Calculated properties

mercury(II) chloride (HgCl2) (Pnma) by r2SCAN+D4 → ΔH_f -0.84 eV/atom [expt.: formation enthalpy -225 kJ/mol, or -0.777 eV/atom (orthorhombic)]
CdZn2Se3 (P3m1) by HSE06+D3(BJ) → theoretical smallest valence-to-conduction band gap at the same k-point 1.750 eV
Li2SrAl4 (R-3m) by r2SCAN meta-GGA → room-temperature resistivity 34.0 μΩ·cm
Sr2GaGeP (P21/m) by HSE06 hybrid DFT → theoretical lowest direct bandgap 0.88 eV
BaSrO2 (R-3m) by a calculation of effective masses (r2SCAN on HSE06's structure, without spin-orbit coupling) → minimum eigenvalue of the hole effective-mass tensor 1.90 m_0, m_h* along the heaviest direction 2.02 m_0, energy separation between the highest and second-highest valence bands at the VBM k-point 0.03 eV, minimum interband spacing to the next-higher band over near-edge electron states 3.23 eV, closest approach in energy of the top valence band to the next lower band around the VBM 0.00 eV, magnitude of the exchange splitting of the conduction band edge 0.00 eV
Fe4Co3Pt (P4/mmm), (100) in-plane biaxial strain of -2% by PET-OMat-S (machine-learned potential) → atomic volume 12.1 Å^3/atom
γ-TiCu (P4/nmm), (110) in-plane biaxial strain of -3.6% by SevenNet-0 (machine-learned potential) → atomic volume 14.0 Å^3/atom [expt.: unstrained TiCu (P4/nmm): volume 14.22 Å³/atom (diffraction)]
ScMoC2 (Pmmn) by r2SCAN meta-GGA → atomic volume 11.2 Å^3/atom